First-principles data

PdCu2H2 (space group I4/mmm); r²SCAN; atomic volume 8.9 A^3/atom
tetragonal AlIn<sub>2</sub>N<sub>3</sub> (space group I-4m2, #119), +3.6% uniaxial strain along [001]; PET-OMat-S (machine-learned potential); atomic volume 14.2 A^3/atom
gamma-H<sub>4</sub>IN; rev-vdW-DF2; atomic volume 13.6 A^3/atom
K2BaPo2 (space group P-3m1); r2SCAN+rVV10; atomic volume 45.6 A^3/atom
rhombohedral ordered Zr<sub>0.5</sub>Ti<sub>0.5</sub>N (space group R-3m, #166), -0.8% biaxial strain in the (0001) plane; GGA-PBE; atomic volume 10.8 A^3/atom
tetragonal CuPtTiW (space group P4mm, #99); PET-OMAD-S (machine-learned potential); atomic volume 14.5 A^3/atom
CNb<sub>2</sub>S MAX phase (space group P6<sub>3</sub>/mmc, #194); PET-MAD-S 1.6 (machine-learned potential); atomic volume 14.0 A^3/atom
orthorhombic Al<sub>2</sub>EuRu (space group Cmcm, #63); GGA-PBE; atomic volume 20.3 A^3/atom
L10 PtZn; r²SCAN; atomic volume 14.2 A^3/atom; vs experimental value: volume = 14.40 Å³/atom (diffraction)
trigonal Li<sub>7</sub>SiTi (space group P3m1, #156); r²SCAN; atomic volume 17.3 A^3/atom
hexagonal Ga<sub>2</sub>La (space group P6/mmm, #191); r²SCAN; atomic volume 23.9 A^3/atom; vs experimental value: volume = 23.79 Å³/atom (diffraction)
LiAsF6 (space group R-3); r²SCAN; atomic volume 11.5 A^3/atom
Ge, at 4.5 GPa; Tersoff (force field); atomic volume 21.5 A^3/atom; vs experimental value: Ge (Fd-3m) at ambient pressure: volume = 22.64 Å³/atom (298 K, diffraction)
hexagonal MoP (space group P-6m2, #187), -1% uniaxial strain along [11-20]; PET-OMAD-S (machine-learned potential); atomic volume 14.0 A^3/atom; vs experimental value: unstrained MoP (P-6m2): volume = 14.35 Å³/atom (diffraction)
monoclinic Cu<sub>2</sub>GeHgS<sub>4</sub> (space group Pc, #7); r²SCAN; atomic volume 19.9 A^3/atom; vs experimental value: Cu2GeHgS4 (I-42m): volume = 19.84 Å³/atom (diffraction)
γ-CMo (space group P-6m2, #187); r²SCAN; atomic volume 10.3 A^3/atom